Ni3OsAl4 in Im-3m | PET-OMAD-S (machine-learned potential) | mean linear thermal expansion coefficient at 300 K 10.61 10⁻⁶/K | mean Grüneisen parameter at 300 K 1.884 | heat capacity at constant pressure at 300 K 180.80 J/(mol K) | entropy at 298.15 K 204.96 J/(mol K)
AsK4PZn in R3m, rhombohedral | PBEsol | mean linear thermal expansion coefficient at 300 K 26.54 10⁻⁶/K | thermal expansion coefficient across the c axis at 300 K 33.90 10⁻⁶/K | thermal expansion coefficient along the c axis at 300 K 11.81 10⁻⁶/K | mean Grüneisen parameter at 300 K 1.191 | heat capacity at constant pressure at 300 K 173.18 J/(mol K) | entropy at 298.15 K 302.19 J/(mol K)
AlB2-type B2Zr | PET-OMAD-S (machine-learned potential) | mean linear thermal expansion coefficient at 300 K 6.001 10⁻⁶/K | mean Grüneisen parameter at 300 K 1.448 | heat capacity at constant pressure at 300 K 50.25 J/(mol K) | entropy at 298.15 K 38.22 J/(mol K) [observed: linear thermal expansion coefficient = 5.9 10⁻⁶/K (AlB2 type (C32), ceramic), heat capacity = 12 cal/(mol K) (293 K), standard entropy = 35.9 J/(mol K) (298 K)]
TiNbC2 in P4/mmm | PBEsol | mean linear thermal expansion coefficient at 300 K 5.470 10⁻⁶/K | mean Grüneisen parameter at 300 K 1.712 | heat capacity at constant pressure at 300 K 72.28 J/(mol K) | entropy at 298.15 K 58.48 J/(mol K)
diamond-cubic Ge in Fd-3m | PET-OMAD-S (machine-learned potential) | mean linear thermal expansion coefficient at 300 K 5.208 10⁻⁶/K | mean Grüneisen parameter at 300 K 0.586 | heat capacity at constant pressure at 300 K 23.24 J/(mol K) | entropy at 298.15 K 32.96 J/(mol K) [observed: linear thermal expansion coefficient = 5.57 10⁻⁶/K (diamond), Grüneisen parameter = 0.72 (at normal volume (V/V0 = 1)), heat capacity = 22.5 J/(mol K) (historical 1886 measurement), standard entropy = 31.1 J/(mol K) (298.15 K, evaluated compilation)]
diamond cubic Si in Fd-3m, cubic | PBE | mean linear thermal expansion coefficient at 300 K 2.894 10⁻⁶/K | mean Grüneisen parameter at 300 K 0.473 | heat capacity at constant pressure at 300 K 20.08 J/(mol K) | entropy at 298.15 K 19.53 J/(mol K) [observed: linear thermal expansion coefficient = 2.6 10⁻⁶/K (300 K), Grüneisen parameter = 0.44 (298 K, heat capacity taken from Debye model, expansion and bulk modulus), heat capacity = 19.9 J/(mol K) (300 K), standard entropy = 18.83 J/(mol K) (298.15 K)]
antifluorite K2Se | PBEsol | mean linear thermal expansion coefficient at 300 K 26.31 10⁻⁶/K | mean Grüneisen parameter at 300 K 1.284 | heat capacity at constant pressure at 300 K 75.39 J/(mol K) | entropy at 298.15 K 132.09 J/(mol K)
ordered Al0.5Ga0.5F3 in R-3, rhombohedral | PET-OMAD-S (machine-learned potential) | mean linear thermal expansion coefficient at 300 K 22.75 10⁻⁶/K | thermal expansion coefficient across the c axis at 300 K 35.12 10⁻⁶/K | thermal expansion coefficient along the c axis at 300 K -1.984 10⁻⁶/K | mean Grüneisen parameter at 300 K 0.768 | heat capacity at constant pressure at 300 K 80.08 J/(mol K) | entropy at 298.15 K 78.52 J/(mol K)
F4PbSr in P4/mmm, tetragonal | PET-OMAD-S (machine-learned potential) | mean linear thermal expansion coefficient at 300 K 22.50 10⁻⁶/K | mean Grüneisen parameter at 300 K 2.102 | heat capacity at constant pressure at 300 K 145.44 J/(mol K) | entropy at 298.15 K 196.44 J/(mol K)
xenotime O4PY | PBEsol | mean linear thermal expansion coefficient at 300 K 4.630 10⁻⁶/K | thermal expansion coefficient across the c axis at 300 K 4.338 10⁻⁶/K | thermal expansion coefficient along the c axis at 300 K 5.215 10⁻⁶/K | mean Grüneisen parameter at 300 K 0.847 | heat capacity at constant pressure at 300 K 100.62 J/(mol K) | entropy at 298.15 K 93.54 J/(mol K) [observed: linear thermal expansion coefficient = 6.2 10⁻⁶/K (zircon, 293 to 1273 K, dilatometer), linear thermal expansion coefficient = 5.7 10⁻⁶/K (zircon, 298 to 1273 K, dilatometer), linear thermal expansion coefficient = 5.9 10⁻⁶/K (zircon, along c, 293 to 793 K, high-temperature XRD), heat capacity = 103.81 J/(mol K) (298 K), standard entropy = 93.84 J/(mol K) (298.15 K, experimental value quoted from Gavrichev et al. 2010)]
Cd3HgS4 in Cm | PET-OMAD-S (machine-learned potential) | mean linear thermal expansion coefficient at 300 K 2.088 10⁻⁶/K | mean Grüneisen parameter at 300 K 0.241 | heat capacity at constant pressure at 300 K 186.16 J/(mol K) | entropy at 298.15 K 309.44 J/(mol K)
rock salt CNb | PBEsol | mean linear thermal expansion coefficient at 300 K 5.635 10⁻⁶/K | mean Grüneisen parameter at 300 K 1.938 | heat capacity at constant pressure at 300 K 37.54 J/(mol K) | entropy at 298.15 K 35.18 J/(mol K) [observed: linear thermal expansion coefficient = 6.6 10⁻⁶/K (fcc (γ)), heat capacity = 36.23 J/(mol K) (single crystal, 298 K), standard entropy = 35.1 J/(mol K) (298 K)]
ordered Hf0.25Ti0.75N in Pm-3m, cubic | PET-OMAD-S (machine-learned potential) | mean linear thermal expansion coefficient at 300 K 8.625 10⁻⁶/K | mean Grüneisen parameter at 300 K 2.023 | heat capacity at constant pressure at 300 K 38.28 J/(mol K) | entropy at 298.15 K 34.94 J/(mol K)
Pd in Fm-3m, cubic | PBEsol | mean linear thermal expansion coefficient at 300 K 10.28 10⁻⁶/K | mean Grüneisen parameter at 300 K 2.211 | heat capacity at constant pressure at 300 K 25.60 J/(mol K) | entropy at 298.15 K 35.89 J/(mol K) [observed: linear thermal expansion coefficient = 11.9 10⁻⁶/K (273 to 373 K, mean, from total elongation 0-100 °C), Grüneisen parameter = 2.23 (fcc), heat capacity = 26.3 J/(mol K) (fcc), standard entropy = 37.8 J/(mol K) (298 K)]
rock-salt ZrC in Fm-3m, at 12 GPa | PET-OMAD-S (machine-learned potential) | mean linear thermal expansion coefficient at 300 K 5.702 10⁻⁶/K | mean Grüneisen parameter at 300 K 1.748 | heat capacity at constant pressure at 300 K 37.04 J/(mol K) | entropy at 298.15 K 31.88 J/(mol K) [observed: ZrC (Fm-3m) at ambient pressure: heat capacity = 37.899 J/(mol K) (single crystal, 298.15 K); ZrC (NaCl type, Fm-3m) at ambient pressure: linear thermal expansion coefficient = 6.6 10⁻⁶/K (283 to 773 K); ZrC (cubic, Fm-3m) at ambient pressure: standard entropy = 33.3 J/(mol K) (298 K)]
rock-salt SnTe in Fm-3m | PET-OMAD-S (machine-learned potential) | mean linear thermal expansion coefficient at 300 K 16.92 10⁻⁶/K | mean Grüneisen parameter at 300 K 1.671 | heat capacity at constant pressure at 300 K 50.46 J/(mol K) | entropy at 298.15 K 100.40 J/(mol K) [observed: linear thermal expansion coefficient = 20.8 10⁻⁶/K (300 K), heat capacity = 12.422 cal/(mol K) (298 K), standard entropy = 101.3 J/(mol K) (298 K)]
antifluorite Na2S in Fm-3m | PBEsol | mean linear thermal expansion coefficient at 300 K 25.32 10⁻⁶/K | mean Grüneisen parameter at 300 K 1.323 | heat capacity at constant pressure at 300 K 72.63 J/(mol K) | entropy at 298.15 K 95.61 J/(mol K) [observed: heat capacity = 79.45 J/(mol K) (298 K), standard entropy = 23.5 cal/(mol K) (298 K)]
B1 SbSc | PET-OMAD-S (machine-learned potential) | mean linear thermal expansion coefficient at 300 K 13.47 10⁻⁶/K | mean Grüneisen parameter at 300 K 1.702 | heat capacity at constant pressure at 300 K 48.46 J/(mol K) | entropy at 298.15 K 71.40 J/(mol K)
Rh in Fm-3m, cubic | PBEsol | mean linear thermal expansion coefficient at 300 K 7.694 10⁻⁶/K | mean Grüneisen parameter at 300 K 2.294 | heat capacity at constant pressure at 300 K 24.68 J/(mol K) | entropy at 298.15 K 30.68 J/(mol K) [observed: linear thermal expansion coefficient = 8.3 10⁻⁶/K (273 to 373 K), Grüneisen parameter = 2.26, heat capacity = 25 J/(mol K), standard entropy = 31.51 J/(mol K) (fcc, 298.15 K)]
AlB2 in P6/mmm, hexagonal | PBEsol | mean linear thermal expansion coefficient at 300 K 9.337 10⁻⁶/K | mean Grüneisen parameter at 300 K 1.640 | heat capacity at constant pressure at 300 K 48.48 J/(mol K) | entropy at 298.15 K 36.18 J/(mol K) [observed: heat capacity = 43.64 J/(mol K) (AlB2 type), standard entropy = 34.73 J/(mol K) (298.15 K)]
face-centered cubic Pt | PET-OMAD-S (machine-learned potential) | mean linear thermal expansion coefficient at 300 K 9.483 10⁻⁶/K | mean Grüneisen parameter at 300 K 2.802 | heat capacity at constant pressure at 300 K 24.75 J/(mol K) | entropy at 298.15 K 40.35 J/(mol K) [observed: linear thermal expansion coefficient = 8.9 10⁻⁶/K (298 K, bulk), Grüneisen parameter = 2.54 (fcc), heat capacity = 25.8 J/(mol K) (fcc, 273 K), standard entropy = 41.8 J/(mol K) (fcc, 298 K)]
face-centered cubic Ti | PBEsol | mean linear thermal expansion coefficient at 300 K 8.271 10⁻⁶/K | mean Grüneisen parameter at 300 K 1.141 | heat capacity at constant pressure at 300 K 25.05 J/(mol K) | entropy at 298.15 K 34.55 J/(mol K) [observed: Ti (II): heat capacity = 25 J/(mol K) (298 K); Ti (P63/mmc): standard entropy = 7.2 cal/(mol K) (298 K); Ti (hcp, P63/mmc): Grüneisen parameter = 1.2 (293 K); Ti (α, P63/mmc): linear thermal expansion coefficient = 8.41 10⁻⁶/K (293 K)]
LaRu3B2 in P6/mmm | PET-OMAD-S (machine-learned potential) | mean linear thermal expansion coefficient at 300 K 9.401 10⁻⁶/K | mean Grüneisen parameter at 300 K 2.243 | heat capacity at constant pressure at 300 K 130.98 J/(mol K) | entropy at 298.15 K 169.20 J/(mol K)
ordered Sr0.75Ca0.25O in Pm-3m, cubic | PBEsol | mean linear thermal expansion coefficient at 300 K 16.89 10⁻⁶/K | mean Grüneisen parameter at 300 K 2.179 | heat capacity at constant pressure at 300 K 45.98 J/(mol K) | entropy at 298.15 K 53.86 J/(mol K)